{"formula": "Rb2KLuF6", "sg": "P21/c", "xc": "DFT (r2SCAN)", "remark": "without LO-TO splitting", "highest phonon wavenumber at q = 0 (without LO–TO splitting) [cm-1]": 482}
{"formula": "ordered Sc0.75Ga0.25N", "sg": "R-3m", "xc": "DFT (PBEsol)", "remark": "without LO-TO splitting", "highest phonon wavenumber at q = 0 (without LO–TO splitting) [cm-1]": 660}
{"formula": "HgTeO3", "sg": "Aem2", "xc": "r2SCAN+rVV10", "remark": "without LO-TO splitting", "highest phonon wavenumber at q = 0 (without LO–TO splitting) [cm-1]": 699}
{"formula": "hexagonal diamond Si", "case": "+2.25% shear strain between [1-100] and [11-20]", "xc": "DFT (PBEsol)", "remark": "without LO-TO splitting", "highest phonon wavenumber at q = 0 (without LO–TO splitting) [cm-1]": 504, "measured": "unstrained Si (4-layer polytype, P63/mmc): highest zone-centre phonon = 516 cm⁻¹ (powder, Raman at room temperature)"}
{"formula": "PbGe", "sg": "F-43m", "xc": "PET-OMAD-S (machine-learned potential)", "remark": "without LO-TO splitting", "highest phonon wavenumber at q = 0 (without LO–TO splitting) [cm-1]": 180}
{"formula": "AuAg", "sg": "P4/mmm", "xc": "DFT (PBEsol)", "remark": "without LO-TO splitting", "highest phonon wavenumber at q = 0 (without LO–TO splitting) [cm-1]": 166}
{"formula": "wurtzite CuCl", "sg": "P63mc", "xc": "DFT (PBEsol)", "remark": "without LO-TO splitting", "highest phonon wavenumber at q = 0 (without LO–TO splitting) [cm-1]": 274, "measured": "CuCl (F-43m): highest zone-centre phonon = 166 cm⁻¹ (4.2 K, inelastic neutron scattering)"}
{"formula": "ordered Cd0.5Hg0.5S", "sg": "P3m1", "case": "at 6 GPa", "xc": "DFT (PBEsol)", "remark": "without LO-TO splitting", "highest phonon wavenumber at q = 0 (without LO–TO splitting) [cm-1]": 329}
{"formula": "Cs2Hf(BO3)2", "sg": "R-3m", "xc": "r2SCAN+rVV10", "remark": "without LO-TO splitting", "highest phonon wavenumber at q = 0 (without LO–TO splitting) [cm-1]": 1201}
{"formula": "ordered Ta0.5Nb0.5Ru", "sg": "P4/mmm", "xc": "PET-OMAD-S (machine-learned potential)", "remark": "without LO-TO splitting", "highest phonon wavenumber at q = 0 (without LO–TO splitting) [cm-1]": 215}
{"formula": "L12 ScPd3", "sg": "Pm-3m", "xc": "PET-OMAD-S (machine-learned potential)", "remark": "without LO-TO splitting", "highest phonon wavenumber at q = 0 (without LO–TO splitting) [cm-1]": 211}
{"formula": "NbN", "sg": "P63mc", "xc": "DFT (PBEsol)", "remark": "without LO-TO splitting", "highest phonon wavenumber at q = 0 (without LO–TO splitting) [cm-1]": 643}